According to DFT (r2SCAN), Zn3PtSr2 (Cm, #8) has a density of 6.63 g/cm³, an energy above competing phases of 25 meV/atom, a cohesive energy of 2.77 eV/atom and a states at Fermi level of 0.57 per eV per atom.

According to r2SCAN+rVV10, C13H17ClN2O3S (P-1, #2) has a nearest neighbours (C–Cl) of 1.82 Å.

At the DFT (r2SCAN) level, wolframite nickel tungsten oxide (+1% biaxial strain in the (001) plane) (remark: not the ground state) shows a lowest optical phonon at the zone centre (negative if imaginary) of 94.27 cm⁻¹.

According to DFT (PBEsol), CaCu2SiS2Se2 (Fmm2) (remark: doubtful: it relaxed to a cell whose proportions differ from the given one's by over 8%) has an energy of formation of -0.8 eV/atom.

At the r2SCAN+rVV10 level, a film of titanium disilicide (010) [Cmcm] on orthorhombic magnesium dititanate (110) (remark: this method failed a lab check: work of separation) shows a work of separation of 1.66 J/m².

When Zr5Sn3 (P63/mcm) is measured, the formation enthalpy is -570 kJ/mol, or -0.738 eV per atom. At the DFT (PBE) level, Zr5Sn3 (P63/mcm) shows an energy of formation of -0.6 eV/atom.

According to DFT (r2SCAN), PtSrAs (P-6m2, #187) has a states at the Fermi level per eV per atom of its element (Sr 4d) of 0.25, a states at the Fermi level per eV per atom of its element (Pt 5d) of 0.47, a states at the Fermi level per eV per atom of its element (As 4s) of 0.031 and a states at the Fermi level per eV per atom of its element (As 4p) of 0.60.

According to r2SCAN+U, BaNiO3 (P63cm) has a net moment of 0.0 μB/atom.

According to DFT (r2SCAN), Zn5SnSe5Te (P3m1, #156) has a density of 5.171 g/cm³, a mean distance to the nearest neighbour of 2.494 Å, a lattice constant a of 4.056 Å and a mean distance from the Zn site to its 6 nearest neighbours of 2.933 Å.

According to r2SCAN+U+rVV10, CrNaRb2I6 (C2/m, #12) has an energy above hull of 16 meV/atom, a density of 4.27 g/cm³ and a formation energy with spin-orbit coupling of -1.175 eV/atom.

According to PBEsol+DMFT, CoNiV2Sb4 (P-3m1) (-0.75% biaxial strain in the (0001) plane) has a calculated band gap of 0.0 eV.

At the r2SCAN + spin-orbit coupling level, Tl3RbCl4 (Cmmm, #65) shows a r2SCAN gap with the coupling of 2.65 eV.

According to DFT (r2SCAN), Bi2Rh2Y (Pmmn, #59) has a states at Fermi level with spin-orbit coupling of 0.56 per eV per atom.

According to DFT (r2SCAN), PtRhSr(001) (Imma, #74) (Sr termination above 2 Rh) has a work function of 2.6 eV.

At the r2SCAN + spin-orbit coupling level, hole carriers in TiNaRbO3 (C2/c, #15) shows a Seebeck coefficient at 600 K (doping 1e+18 per cm³) of 840 μV/K, a Seebeck coefficient at 600 K (doping 1e+19 per cm³) of 642 μV/K, a Seebeck coefficient at 600 K (doping 1e+20 per cm³) of 444 μV/K and a Seebeck coefficient at 600 K (doping 1e+21 per cm³) of 250 μV/K.

According to a search for hops corrected in HSE06 (with a learned potential, which alone relaxed some or all structures), Ni11Zn2O13 (Immm, #71) (remark: here with no correction for the supercell's size) has a migration barrier for O by vacancies along the easiest path, by HSE06 of 2.06 eV.

According to DFT (r2SCAN), Zn4PdY (F-43m, #216) has an interband ε2 (3 eV) of 10 and an interband ε2 (5 eV) of 7.1.

According to DFT (r2SCAN), interstitial Cu in Ba2TmGaSe5 (Cmc21) (remark: 4f moments left out) has a binding energy of one added Cu atom of -1.21 eV, a volume that one added Cu atom takes up of 13.9 Å³ and a change of the cell's net moment with one Cu atom added of 0.00 μB.

According to DFT (r2SCAN), ZnRh4Y3 (R-3m, #166) has a permittivity at 633 nm (ε1) of -4.3 and a permittivity at 633 nm (ε2) of 13.

At the r2SCAN+rVV10 level, C2H6N2O (P212121, #19) shows an energy above hull of 244 meV/atom, a cohesive energy of 4.06 eV/atom and a density of 1.39 g/cm³.

At the r2SCAN+rVV10 level, AlFrSe2 (C2/c, #15) shows a field gradient Vzz (Fr) of 12.4 ×10²¹ V/m², a field gradient's asymmetry (Fr) of 0.11, a field gradient Vzz (Al) of -0.42 ×10²¹ V/m², a field gradient's asymmetry (Al) of 0.12, a quadrupole coupling size (Al) of 1.50 MHz and a highest NQR line (Al) of 0.449 MHz.

According to HSE12s, wurtzite beryllium monosulfide (at 4 GPa) has a calculated smallest direct gap of 6.296 eV.

At the r2SCAN+rVV10 with HSE06 band edges level, Br on Se's site in Te2Se (P63mc) (in the growth that favours it most) shows a formation energy with Fermi level at valence band top (charge +1) of 0.06 eV, a formation energy with Fermi level at valence band top (charge 0) of 0.86 eV and a formation energy with Fermi level at valence band top (charge -1) of 2.00 eV.

According to r2SCAN shifted to the HSE06 gap, PuAcLa2O8 (P2/m, #10) has a calculated onset above band gap of 0.32 eV, an onset of direct absorption at 10 per μm of 2.78 eV, a direct absorption at 589 nm of 0.043 per μm and an efficiency of an ideal solar cell 0.5 μm thick by direct absorption of 14.1 %.

At the DFT (r2SCAN) level, ScNb2C3 (Pnma) shows a mean ε2 of the transitions between bands from 800 to 2500 nm of 22.9, a mean absorption of a small sphere in water from 700 to 1350 nm of 9.0 μm² per μm³ and a mean absorption of a small sphere in water from 400 to 700 nm of 11.2 μm² per μm³.

At the DFT (r2SCAN) level, neutral v(Be) in Be3ZnRbF9 (P-6c2, #188) (Be-rich) shows a change of net moment of 0.0 μB.

At the PET-OMAD-S (machine-learned potential) level, BaCaAl2Bi4 (Imma) shows a lowest optical phonon at the zone centre (negative if imaginary) of 23.49 cm⁻¹.

At the HSE06 + spin-orbit coupling level, the junction between germanium and Hg0.4375Zn0.5625S grown on GaAs(110) shows a hole barrier from the first layer into the second of 1.521 eV, a calculated first layer's gap of 0.711 eV and a calculated second layer's gap of 1.693 eV.

According to hybrid DFT (HSE06), Ga4SnO8 (C2/m) has a calculated band gap of 4.1 eV.

At the DFT (r2SCAN) level, In2Au6Pd (C2/m, #12) shows a permittivity at 633 nm (ε1) of -12 and a permittivity at 633 nm (ε2) of 11.

At the DFT (r2SCAN) level, CaBiB2O6 (R-3, #148) (at 600 K) shows a median free path (heat carriers) of 8.7 nm, a median speed (heat carriers) of 2.5 km/s and a median lifetime (heat carriers) of 3.0 ps.

According to DFT (r2SCAN), In(Ti) in GaTi2N (P63/mmc, #194) (2.78% In) has a lattice constant a of 3.005 Å, a lattice constant c of 13.30 Å, a mean distance from the doped site to its 3 nearest neighbours of 2.532 Å and a change in volume per atom of 0.891 %.